Calculated properties

tetragonal Ca2PdCu4Ge3 (space group P-4m2); r2SCAN; number of 4p electrons per germanium atom in filled states: 3.6; normalized first moment of the occupied Ge 4p projected density of states about EF: -2.94 eV
LaCu0.875Al0.125O3 (space group R-3c), random substitutional alloy; r2SCAN; mixing energy: 9.7 meV per atom; regular solution parameter Ω: 0.444 eV per shared site; net spin magnetic moment per atom: 0.00 μB per atom; theoretical density: 7.15 g/cm³; deviation from Vegard's law, (V − V_Vegard)/V_Vegard: 0.1 %
hexagonal Zn4GaAlO7 (space group P63/mmc); r2SCAN; effective mass of electrons: 0.28 m_0
monoclinic LaGaSeS (space group Pm); HSE06; average Ga-site bond length (3 nearest neighbors): 2.522 Å
triclinic MoC4O4F6 (space group P-1); r2SCAN+U+rVV10; distance to the convex hull: 277 meV per atom; theoretical density: 2.82 g/cm³
cubic HgTe (mercury telluride) (space group F-43m); r2SCAN; V/N: 35.5 Å3/atom [observed: volume 33.70 Å³/atom (diffraction)]
tetragonal UNiGa5 (space group P4/mmm); r2SCAN; avg. Im ε_inter for λ from 800 to 2500 nm: 36
monoclinic LiMnPaO5 (space group C2/c); r2SCAN+U; enthalpy of formation: -2.78 eV/atom
hexagonal KScO2 (space group P63/mmc); HSE06; V/N: 13.6 Å3/atom
amorphous Hf0.33Al0.29La0.25Zr0.13O1.73; r2SCAN+rVV10 (remark: a learned potential made the glass); Cahill-Pohl minimum thermal conductivity at 300 K: 0.90 W/m·K; Cahill-Pohl minimum thermal conductivity at high temperature: 0.99 W/m·K; speed of sound (longitudinal): 4.91 km s⁻¹; shear wave speed: 2.57 km s⁻¹
triclinic C28H22N2Nd2O18 (space group P-1); r2SCAN+rVV10 shifted to the HSE06 gap; refractive index extrapolated to infinite wavelength: 1.80; optical dielectric constant: 3.24; n at 589 nm: 1.86; long-wavelength birefringence: 0.327; birefringence at 589 nm: 0.396; Abbe value: 19
tetragonal Tl9YTe6 (space group I4/m); r2SCAN+rVV10; mean Bader charge on thallium atoms: 0.39 e; mean Bader charge on yttrium atoms: 1.85 e; mean Bader charge on tellurium atoms: -0.90 e
triclinic CrCo3Ni (space group P-1); r2SCAN; V/N: 11.0 Å3/atom
Hf4CN3 (space group R-3m), (01-18) surface; RPBE; ΔE_H (RPBE): -0.39 eV
(011) orthorhombic Al4SiC4 surface (space group Pnma); r2SCAN+rVV10; surface energy σ: 2.09 J/m2
triclinic Tl2CoNp3O12 (space group P-1); r2SCAN+U; spin splitting between the valence band edges: 0.09 eV; E_CBM(opposite spin) − E_CBM: 0.00 eV
monoclinic Cu2VO3(AsO4) (space group Cm); r2SCAN and HSE06; band center of the strongest IR absorption: 736 cm⁻¹; integrated intensity of the strongest infrared absorption band: 1864 km/mol; total integrated IR intensity: 9138 km/mol; maximum polar LO phonon wavenumber: 1019 cm⁻¹
trigonal KZnGaF6 (space group P312); r2SCAN; net magnetization: 0.00 μB per atom
hexagonal Ba3Pt2ZrO9 (space group P63/mmc); r2SCAN shifted to the HSE06 gap; index of refraction at 589 nm for light polarized perpendicular to the c-axis: 2.23; n (E ∥ c, λ = 589 nm): 2.33
Co4ZnSi3 (space group R3); the RPA on formation and cohesion (on r2SCAN's orbitals) (remark: from ferromagnetic hcp Co); formation energy E_f at the RPA level: -0.31 eV/atom
tetragonal TmAu2 (space group I4/mmm); HSE06+D3; enthalpy of formation: -0.96 eV/atom
Rb3PuF6 (space group P21/c); r2SCAN; electron DOS effective mass: 26 m_0; electron effective density of states (Nc) at 300 K: 3.2e+21 cm⁻³; energy offset of the next same-spin conduction band: 0.00 eV; separation between Ec↑ and Ec↓: 0.44 eV; effective hole mass for density of states calculations: 27 m_0; valence-band effective DOS at 300 K: 3.6e+21 cm⁻³
monoclinic ZnN2O2F4 (space group P21/c); HSE06; calculated VBM–CBM gap: 3.46 eV
ZnP4 (space group P41212), Ge on P's site, site 8b at 0.07 0.68 0.8, in the growth that favours it most; r2SCAN with HSE06 band edges; E_f(q = 0, EF = E_VBM): 1.27 eV; E_f(q = -1, EF = E_VBM): 1.28 eV